First-principles data

Zn4O3S (space group I-42m)
functional: HSE06
computed VBM–CBM gap: 2.4 eV

Hf₂ZrTaN (space group P4/mmm, #123)
functional: r2SCAN
computed VBM–CBM gap: 0.0 eV

SrTaNO₂ (space group Pmc2₁, #26), under uniaxial strain of -2% in the [010] direction
functional: PBEsol
computed VBM–CBM gap: 1.0 eV
measured: unstrained SrTaNO2 (alloy, I4/mcm): band gap = 2.16 eV (diffuse reflectance)

NbPtSi (space group P63mc), on the lattice of HfPtSi
functional: r2SCAN+rVV10
computed VBM–CBM gap: 0.0 eV

C₁₂H₈Cl₂CuN₄ (space group P2₁/c, #14)
functional: HSE06
computed VBM–CBM gap: 3.4 eV

molybdenum dioxydifluoride (MoO₂F₂) (space group Pmc2₁, #26)
functional: HSE06
computed VBM–CBM gap: 4.0 eV

Ca₅O₄Se (space group C2/m, #12)
functional: HSE06
computed VBM–CBM gap: 2.8 eV

SrGa₂(P₂O₇)₂ (space group P1̄, #2)
functional: HSE06
computed VBM–CBM gap: 6.7 eV

SrZn2F6 (space group C2/m)
functional: DD-RSH-CAM
computed VBM–CBM gap: 11.6 eV

TiTaMo₄ (space group Cmmm, #65)
functional: r2SCAN
computed VBM–CBM gap: 0.0 eV

Co3OF5 (space group P-1)
functional: HSE06
computed VBM–CBM gap: 2.5 eV

MnFe2Ni (space group P4mm), (110) surface, 6.9 Å film
functional: HSE06
computed VBM–CBM gap: 0.0 eV

selenious anhydride (SeO₂) (space group I4/m, #87)
functional: DD-r2SCANH with r2SCAN's spin-orbit coupling
computed VBM–CBM gap: 8.6 eV

wurtzite-derived Zn₂PN₃, +1% biaxial strain parallel to (010)
functional: HSE06
computed VBM–CBM gap: 4.1 eV
measured: unstrained Zn2PN3 (Cmc21): band gap = 3.8 eV (powder, 295 K, diffuse reflectance)

C₂H₆Br₂SSe (space group P2₁/c, #14)
functional: DD-r2SCANH
computed VBM–CBM gap: 4.3 eV

TlTaOBr4 (space group C2)
functional: HSE06
computed VBM–CBM gap: 2.2 eV